According to r²SCAN, Ba2Au6GaSi (Fm-3m) has a ħω_p of 4.50 eV, a root mean square (RMS) electron velocity on the Fermi surface of 8.76 ×10⁵ m/s and a ρλ of 22.7 ×10⁻¹⁶ Ω m².
At the r²SCAN level, RaHg4 (I4/mmm) shows an optical absorption per unit volume of a small spherical particle in water between 400 and 700 nm of 20 μm²/μm³ and an optical absorption per unit volume of a small spherical particle in water between 700 and 1350 nm of 5.4 μm²/μm³.
According to r²SCAN, PdVO4 (I41md) has a ħω_p of 0.26 eV, a root mean square (RMS) electron velocity on the Fermi surface of 1.23 ×10⁵ m/s, a ρλ of 970 ×10⁻¹⁶ Ω m², a smallest intraband plasma frequency of 0.25 eV, a ħω_p (max) of 0.28 eV and a ρ0λ along the best axis of 812 ×10⁻¹⁶ Ω m².
According to r²SCAN, Sc3Cu3GeSi2 (P-62m) has a 450 nm reflectance of 48 %, a 550 nm reflectance of 49 %, a 633 nm reflectance of 50 % and a 650 nm reflectance of 50 %.
At the r²SCAN level, NiAu5In4 (C2/m) shows a Ni 3d PDOS at EF (states/eV/Ni atom) of 0.57, an Au 5d PDOS at EF (states/eV/Au atom) of 0.090, an In 5s PDOS at EF (states/eV/In atom) of 0.098 and an In 5p PDOS at EF (states/eV/In atom) of 0.44.
At the r²SCAN level, Al3N2P (Imm2) (-0.8% (001) biaxial strain) shows a distance from Al to its farthest first-shell neighbor of 1.947 Å and a (001) out-of-plane strain of 0.884 %.
According to r²SCAN with HSE06 band edges, promethium substituting for mercury in MgHgZn2S4 (I-42m) (Δμ at the growth limit of lowest defect ΔHf) (remark: further charges may be stable) has a charge-state +1 formation energy (EF at the VB maximum) of -0.01 eV and a charge-state -1 formation energy (EF at the VB maximum) of 5.23 eV.
At the r²SCAN level, K2EuTa5O15 (Pbam) shows a mean atomic volume of 13 A^3/atom. In experiments on K2EuTa5O15 (P4/mbm), the volume is 13.16 Å³/atom (diffraction).
At the PET-OMat-S (machine-learned potential) level, PdAuAgIn (I-4m2) shows a lowest q = 0 optical phonon frequency ν_opt (minus sign if imaginary) of 75.51 1/cm.
According to PET-MAD-S 1.6 (machine-learned potential), AuAg (Pm-3m) has an enthalpy of formation of 0.0 eV/atom. Measurements on Ag0.5Au0.5 (alloy, Fm-3m) find a formation enthalpy of -0.95 kcal/mol (solid solution).
At the r²SCAN shifted to the HSE06 gap level, BaY2Ge3O10 (P21/m) shows a refractive index in the long-wavelength limit of 1.77, an ε_inf of 3.13, a RI at 589 nm of 1.79, a Δn(λ → ∞) of 0.022, a 589 nm birefringence of 0.023 and a νd of 51.
At the ensemble Monte Carlo (on r²SCAN's valleys corrected by HSE06, with an input set by hand) level, chalcopyrite BeSiAs2 (I-42d) (bands: hse06, direction: fastest, kelvin: 300, field: 100, length: 50, deformation: 0.7) (remark: with an input chosen by hand) shows a Monte Carlo electron mobility along the field of 1100 cm2/V·s.
At the PET-OMAD-S (machine-learned potential) level, LaCuSn (F-43m) shows an enthalpy of formation of -0.6 eV/atom.
At the r²SCAN and r²SCAN+rVV10 level, h-boron nitride shows a maximum polar LO phonon wavenumber of 1623 1/cm. Experiment gives BN (cubic, zinc blende, F-43m) a zone-centre LO phonon of 1305 cm⁻¹ (298 K, Raman scattering).
According to r²SCAN, Y on Ca's site next to Y on Ca's site in CaF2 (Fm-3m) (remark: the host may rearrange around Y_Ca–Y_Ca(-1); the host may rearrange around Y_Ca–Y_Ca(-2)) has an ε(-/2-) − Ev of 8.25 eV.
According to PBEsol with spin–orbit coupling, Hf3Rh2In3 (P-62m) has an electrical resistivity at 300 K of 31 μΩ-cm.